{"formula": "ordered MgSe0.2S0.8", "sg": "R-3m", "case": "temperature: 300", "xc": "Boltzmann equation in r2SCAN", "Tr(κL)/3 at 300 K from DFT (r2SCAN) and the Boltzmann transport equation [W/(m·K)]": 6.14, "lowest principal lattice thermal conductivity at 300 K from the phonon Boltzmann equation with r2SCAN force constants [W/(m·K)]": 4.88, "ratio of maximum to minimum directional lattice thermal conductivity at 300 K from the Boltzmann transport equation with the r2SCAN functional": 1.39, "average frequency-normalised phonon linewidth at 300 K (Boltzmann transport, r2SCAN) [%]": 1.66, "ratio of coherence conductivity κc to total lattice thermal conductivity κL at 300 K (BTE with the r2SCAN functional) [%]": 8.24}
{"formula": "Ca2Pt2GaSn3", "sg": "Cm", "case": "at 1 GPa", "xc": "HSE06 hybrid DFT", "calculated bandgap [eV]": 0.00}
{"formula": "InAlS2", "sg": "C2/c", "xc": "r2SCAN+SOC", "remark": "The undoped crystal's own electrons and holes change the coefficient by 10 μV/K or more up to 10¹⁸ per cm³ at 600 K and up to 10¹⁹ at 900 K, and the second set's often at heavier doping and lower temperature too. Those values hang on the gap, and on giving electrons and holes the same relaxation time. r2SCAN usually makes a gap too narrow. HSE06 gives these bands a gap of 0.92 eV", "S_undoped(600 K) [μV K⁻¹]": -170, "S_undoped(900 K) [μV K⁻¹]": -124}
{"formula": "delta-Ni2Si", "xc": "B3LYP", "a-axis lattice constant [Å]": 5.384, "unit cell dimension b [Å]": 3.630, "c [Å]": 6.931, "experiment": "a = 5.007 Å (powder XRD at room temperature, on the paper's own axes)"}
{"formula": "SrGaWO5", "sg": "C2/c", "xc": "r2SCAN+U", "Ga quadrupolar coupling constant CQ (absolute value) [MHz]": 15.9, "highest NQR transition frequency for Ga [MHz]": 8.16, "W-site Vzz [×10²¹ V/m²]": -26.0, "electric field gradient asymmetry η at the tungsten nucleus": 0.41}
{"formula": "SnS2", "sg": "I4/mcm", "xc": "RPA@r2SCAN", "enthalpy of formation [eV per atom]": -0.31, "experiment": "SnS2 (P-3m1): formation enthalpy -153.6 kJ/mol (298 K)"}
{"formula": "NaClO4", "sg": "Pnma", "xc": "r2SCAN+SOC", "valence-band spin splitting [meV]": 0.00, "valence-band spin-splitting constant [eV Å]": 0.00, "conduction-band spin splitting Δc [meV]": 0.00, "spin-splitting coefficient α for conduction electrons [eV Å]": 0.00}
{"formula": "Zr2Pd/SiGe (110) interface", "xc": "r2SCAN with HSE06 band edges", "remark": "this method failed its lab check", "barrier height ΦBn [eV]": 0.60, "barrier height ΦBp [eV]": 0.44}